Simulation summary

Crystal  Symmetry  System  Theory  Result  measured
In2Ga3As3S3  Pmm2  holes  r²SCAN + spin-orbit coupling  Seebeck coefficient at 900 K (doping 1e+18 per cm³) 701 μV/K; Seebeck coefficient at 900 K (doping 1e+19 per cm³) 505 μV/K; Seebeck coefficient at 900 K (doping 1e+20 per cm³) 308 μV/K; Seebeck coefficient at 900 K (doping 1e+21 per cm³) 118 μV/K  -
orthorhombic SrTc₂Ge₂  Imma, no. 74  -  anisotropic Eliashberg theory in r²SCAN  superconducting temperature by anisotropic Eliashberg theory in r2SCAN 1.4 K  -
zincblende GeSi  F4̄3m, no. 216  -  G0W0 from r²SCAN (with r²SCAN's spin-orbit coupling added)  calculated least direct gap by G0W0 with spin-orbit coupling 2.89 eV; calculated excess of the least direct gap over the band gap by G0W0 with spin-orbit coupling 1.73 eV  -
monoclinic KYbSiS₄  P2₁, no. 4  -  revPBE  volume 27.1 Å³ per atom  volume = 24.10 Å³/atom (298 K, diffraction)